DFT results

compound	method	ΔHf [eV/atom]	measured
β-PdCu	DFT-PBEsol	-0.10	formation enthalpy = -25.3 kJ/mol, or -0.131 eV/atom